DFT results

| Compound | Symmetry | System | Functional | Result | lab value |
|---|---|---|---|---|---|
| Ba$_2$Mn$_2$Bi$_2$O | P6$_3$/mmc, no. 194 | - | r2SCAN+rVV10 | Mn–O nearest-neighbor distance 1.95 Å; Ba–O nearest-neighbor distance 2.76 Å; Mn–Bi nearest-neighbor distance 2.87 Å; Ba–Bi nearest-neighbor distance 3.58 Å | - |
| Ba$_2$CeNbO$_6$ (barium cerium niobate) | I4/m, no. 87 | - | r2SCAN+U | average QTAIM charge of Ba 1.58 e; average QTAIM charge of Ce 2.08 e; average QTAIM charge of Nb 2.87 e; average QTAIM charge of O -1.35 e | - |
| MgP$_4$ (magnesium tetraphosphide) | P2$_1$/c, no. 14 | sulfur-for-phosphorus substitution, site multiplicity 4, Wyckoff letter e, coordinates 0.25 0.21 0.75 | r2SCAN with HSE06 band edges | emission linewidth at room temperature for hole capture by the 0 charge state 0.42 eV | - |
| C$_2$H$_5$NO$_2$ | P2$_1$, no. 4 | external pressure of 4 GPa | r2SCAN+D3(BJ) | V/N 6.7 Å³ per atom | C2H5NO2 (P21) at ambient pressure: volume 7.87 Å³/atom (diffraction) |